Calculations on NpIn₂TlCl₆ (C2/m, no. 12) with r2SCAN+rVV10 shifted to the HSE06 gap yield a static refractive index n(0) of 1.90, an ε_inf of 3.63, a refractive index at a wavelength of 589 nm of 1.96, a long-wavelength Δn of 0.038, a birefringence (λ = 589 nm) of 0.052 and a reciprocal dispersive power of 20. With r2SCAN shifted to the HSE06 gap, we obtain for K2Pt(H2O2)(CN)4 (C2/c) a static refractive index n(0) of 1.79, an ε_inf of 3.20, a refractive index at a wavelength of 589 nm of 1.98, a long-wavelength Δn of 0.028, a birefringence (λ = 589 nm) of 0.464 and a photon energy at which the direct absorption coefficient reaches 1 μm⁻¹ of 2.44 eV. With r2SCAN+rVV10 shifted to the HSE06 gap, we obtain for Al₂BaBr₈ (P2/c, no. 13) a static refractive index n(0) of 1.75, an ε_inf of 3.08, a refractive index at a wavelength of 589 nm of 1.79, a long-wavelength Δn of 0.005, a birefringence (λ = 589 nm) of 0.006 and a reciprocal dispersive power of 36. With r2SCAN shifted to the HSE06 gap, we obtain for TiTcPtAl (F-43m) a static refractive index n(0) of 5.34, an ε_inf of 28.5, a refractive index at a wavelength of 589 nm of 5.79, a photon energy at which the direct absorption coefficient reaches 1 μm⁻¹ of 0.72 eV, a computed onset energy in excess of the band gap Eg of 0.00 eV and a photon energy at which the direct absorption coefficient reaches 10 μm⁻¹ of 1.14 eV. With r2SCAN+rVV10 shifted to the HSE06 gap, we obtain for C₄H₅O₄NS (P1̄, no. 2) a static refractive index n(0) of 1.71, an ε_inf of 2.91, a refractive index at a wavelength of 589 nm of 1.74, a long-wavelength Δn of 0.321, a birefringence (λ = 589 nm) of 0.367 and a reciprocal dispersive power of 30. Calculations on VAs₃O₉ (Cc, no. 9) with r2SCAN+U shifted to the HSE06 gap yield a static refractive index n(0) of 1.78, an ε_inf of 3.16, a refractive index at a wavelength of 589 nm of 1.81, a long-wavelength Δn of 0.035, a birefringence (λ = 589 nm) of 0.037 and a reciprocal dispersive power of 34. With r2SCAN shifted to the HSE06 gap, we obtain for ScGdO₃ (Imma, no. 74) a static refractive index n(0) of 2.05, an ε_inf of 4.22, a refractive index at a wavelength of 589 nm of 2.09, a long-wavelength Δn of 0.059, a birefringence (λ = 589 nm) of 0.061 and a reciprocal dispersive power of 39. Experiment gives ScGdO3 (Pnma) a refractive index of 2.17 (film, ellipsometry at 400 nm). Calculations on Mo₂RhAgO₈ (P3̄m1, no. 164) with r2SCAN shifted to the HSE06 gap yield a static refractive index n(0) of 2.21, an ε_inf of 4.89, a refractive index at a wavelength of 589 nm of 2.31, a long-wavelength Δn of 0.090, a birefringence (λ = 589 nm) of 0.145 and a reciprocal dispersive power of 14. Calculations on Rb₂GeOSeS (C2/m, no. 12) with r2SCAN+rVV10 shifted to the HSE06 gap yield a static refractive index n(0) of 1.86, an ε_inf of 3.46, a refractive index at a wavelength of 589 nm of 1.91, a long-wavelength Δn of 0.240, a birefringence (λ = 589 nm) of 0.279 and a reciprocal dispersive power of 22. With r2SCAN+rVV10 shifted to the HSE06 gap, we obtain for K₂P (R3̄m, no. 166) a static refractive index n(0) of 2.48, an ε_inf of 6.15, a refractive index at a wavelength of 589 nm of 2.71, a long-wavelength Δn of 0.280, a birefringence (λ = 589 nm) of 1.424 and a photon energy at which the direct absorption coefficient reaches 1 μm⁻¹ of 0.88 eV. Calculations on Na3Y2CrO6 (C2/m) with r2SCAN+U shifted to the HSE06 gap yield a static refractive index n(0) of 1.83, an ε_inf of 3.34, a refractive index at a wavelength of 589 nm of 1.86, a long-wavelength Δn of 0.098, a birefringence (λ = 589 nm) of 0.106 and a reciprocal dispersive power of 40. Calculations on CrS₂ (R3m, no. 160) with r2SCAN+rVV10 shifted to the HSE06 gap yield a static refractive index n(0) of 4.03, an ε_inf of 16.2, a refractive index at a wavelength of 589 nm of 4.09, a long-wavelength Δn of 1.477, a birefringence (λ = 589 nm) of 1.355 and a photon energy at which the direct absorption coefficient reaches 1 μm⁻¹ of 1.13 eV. Calculations on AuCs₄I₂Cl (P2/m, no. 10) with r2SCAN+rVV10 shifted to the HSE06 gap yield a static refractive index n(0) of 1.79, an ε_inf of 3.19, a refractive index at a wavelength of 589 nm of 1.85, a long-wavelength Δn of 0.005, a birefringence (λ = 589 nm) of 0.008 and a reciprocal dispersive power of 17. With r2SCAN+rVV10 shifted to the HSE06 gap, we obtain for AlIn₂KCl₆ (P3̄m1, no. 164) a static refractive index n(0) of 1.81, an ε_inf of 3.28, a refractive index at a wavelength of 589 nm of 1.87, a long-wavelength Δn of 0.035, a birefringence (λ = 589 nm) of 0.044 and a reciprocal dispersive power of 21. Calculations on PuRbFr₂Cl₆ (Fm3̄m, no. 225) with r2SCAN+rVV10 shifted to the HSE06 gap yield a static refractive index n(0) of 1.58, an ε_inf of 2.50, a refractive index at a wavelength of 589 nm of 1.60, a reciprocal dispersive power of 58, a photon energy at which the direct absorption coefficient reaches 1 μm⁻¹ of 5.87 eV and a computed onset energy in excess of the band gap Eg of 2.10 eV. Calculations on C8H12CdN8O4 (P21/c) with r2SCAN+rVV10 shifted to the HSE06 gap yield a static refractive index n(0) of 1.78, an ε_inf of 3.16, a refractive index at a wavelength of 589 nm of 1.83, a long-wavelength Δn of 0.359, a birefringence (λ = 589 nm) of 0.422 and a reciprocal dispersive power of 19. With r2SCAN+rVV10 shifted to the HSE06 gap, we obtain for CuBiSrSe₃ (P2₁/m, no. 11) a static refractive index n(0) of 2.95, an ε_inf of 8.68, a refractive index at a wavelength of 589 nm of 3.35, a long-wavelength Δn of 0.103, a birefringence (λ = 589 nm) of 0.237 and a photon energy at which the direct absorption coefficient reaches 1 μm⁻¹ of 2.22 eV. With r2SCAN+U shifted to the HSE06 gap, we obtain for VNb₂Sr₃O₉ (P3̄m1, no. 164) a static refractive index n(0) of 2.81, an ε_inf of 7.91, a refractive index at a wavelength of 589 nm of 1.40, a long-wavelength Δn of 0.199, a birefringence (λ = 589 nm) of 1.694 and a photon energy at which the direct absorption coefficient reaches 1 μm⁻¹ of 1.48 eV. With r2SCAN shifted to the HSE06 gap, we obtain for Cr₃TlS₅ (C2/m, no. 12) a static refractive index n(0) of 2.95, an ε_inf of 8.68, a refractive index at a wavelength of 589 nm of 3.37, a long-wavelength Δn of 0.135, a birefringence (λ = 589 nm) of 0.237 and a photon energy at which the direct absorption coefficient reaches 1 μm⁻¹ of 2.37 eV. With r2SCAN shifted to the HSE06 gap, we obtain for CuTmPbSe₃ (Pnma, no. 62) a static refractive index n(0) of 3.06, an ε_inf of 9.39, a refractive index at a wavelength of 589 nm of 3.55, a long-wavelength Δn of 0.097, a birefringence (λ = 589 nm) of 0.197 and a photon energy at which the direct absorption coefficient reaches 1 μm⁻¹ of 2.20 eV. With r2SCAN shifted to the HSE06 gap, we obtain for brannerite-type V₂MgO₆ a static refractive index n(0) of 2.21, an ε_inf of 4.89, a refractive index at a wavelength of 589 nm of 2.30, a long-wavelength Δn of 0.244, a birefringence (λ = 589 nm) of 0.278 and a reciprocal dispersive power of 18. With r2SCAN shifted to the HSE06 gap, we obtain for Nb₂CaLiO₆F (I4̄m2, no. 119) a static refractive index n(0) of 1.94, an ε_inf of 3.78, a refractive index at a wavelength of 589 nm of 1.99, a long-wavelength Δn of 0.003, a birefringence (λ = 589 nm) of 0.019 and a reciprocal dispersive power of 29. Calculations on CsGeSb (P3m1, no. 156) with r2SCAN+rVV10 shifted to the HSE06 gap yield a static refractive index n(0) of 3.70, an ε_inf of 13.7, a refractive index at a wavelength of 589 nm of 3.73, a long-wavelength Δn of 0.417, a birefringence (λ = 589 nm) of 0.872 and a photon energy at which the direct absorption coefficient reaches 1 μm⁻¹ of 0.41 eV. Calculations on C₅H₈N₂O₂ (Pnma, no. 62) with r2SCAN+rVV10 shifted to the HSE06 gap yield a static refractive index n(0) of 1.72, an ε_inf of 2.95, a refractive index at a wavelength of 589 nm of 1.76, a long-wavelength Δn of 0.375, a birefringence (λ = 589 nm) of 0.411 and a reciprocal dispersive power of 21.